Values from experiment

Task: give the experimental result for PrCd (B2, Pm-3m, 2 atoms per cell).
Answer: cell volume V 56 Å³

Task: give the experimental result for MnCoSi (hexagonal Ni2In type, P63/mmc, 6 atoms per cell, 1273 K).
Answer: cell volume V 74 Å³

Task: give the experimental result for AuMn (β, CsCl type, Pm-3m, 2 atoms per cell).
Answer: cell volume V 34 Å³

Task: give the experimental result for C9H8Cl (P-1, 36 atoms per cell, 113 K, diffraction).
Answer: cell volume V 365 Å³

Q: What cell volume V has been measured for MgIn (NaBi type, P4/mmm, Z = 1)?
A: 46 Å³.

Q: What cell volume V has been measured for TeO2 (P212121, Z = 4, diffraction)?
A: 183 Å³.

Q: What cell volume V has been measured for CoP (Pnma, 8 atoms per cell, powder X-ray diffraction)?
A: 93 Å³.

Q: What cell volume V has been measured for Fe2O3 (hematite (α, corundum), R-3c, hexagonal axes, 30 atoms per cell)?
A: 302 Å³.

Q: What cell volume V has been measured for CuInS2 (I-42d, Z = 4, experimental value quoted from Hahn et al.)?
A: 336 Å³.

Q: What cell volume V has been measured for U2Fe3Ge (P63/mmc, Z = 2)?
A: 183 Å³.

Task: give the experimental result for Zn7(OH)3(VO4)3SO4 (P63mc, 66 atoms per cell).
Answer: cell volume V 731 Å³

Task: give the experimental result for Cu3Au (Cu3Au type (L1_2), Pm-3m, 4 atoms per cell).
Answer: cell volume V 53 Å³

Q: What cell volume V has been measured for Li2Yb5B3O13 (P21/m, Z = 2, diffraction)?
A: 536 Å³.

Task: give the experimental result for NdPt (Cmcm, 8 atoms per cell, diffraction).
Answer: cell volume V 188 Å³

Task: give the experimental result for TiTe2 (hexagonal, P-3m1, Z = 1).
Answer: cell volume V 80 Å³

Task: give the experimental result for H7C2SN5 (Pbca, Z = 8, 293 K, diffraction).
Answer: cell volume V 1160 Å³

Q: What cell volume V has been measured for TiO2 (P42/mnm, Z = 2, diffraction)?
A: 62 Å³.

Q: What cell volume V has been measured for Pt2MnAl (L21, Fm-3m, 16 atoms per cell, 298 K, some L10 also present)?
A: 243 Å³.

Q: What cell volume V has been measured for VSe2 (CdI2 type (C6), P-3m1, 3 atoms per cell)?
A: 60 Å³.

Task: give the experimental result for LaSb (rock-salt, Fm-3m, Z = 4).
Answer: cell volume V 271 Å³

Q: What cell volume V has been measured for Rb2MnTe2 (Ibam, 20 atoms per cell, diffraction)?
A: 782 Å³.

Task: give the experimental result for Ba3Tm2O5Cl2 (I4/mmm, Z = 2, single crystal, 200 K, single-crystal X-ray diffraction).
Answer: cell volume V 467 Å³

Q: What cell volume V has been measured for C7H9AuCl2N (C2/m, Z = 4, 298 K, diffraction)?
A: 951 Å³.

Task: give the experimental result for Ti4AlN3 (P63/mmc, Z = 2, Rietveld refinement of neutron and X-ray powder diffraction).
Answer: cell volume V 181 Å³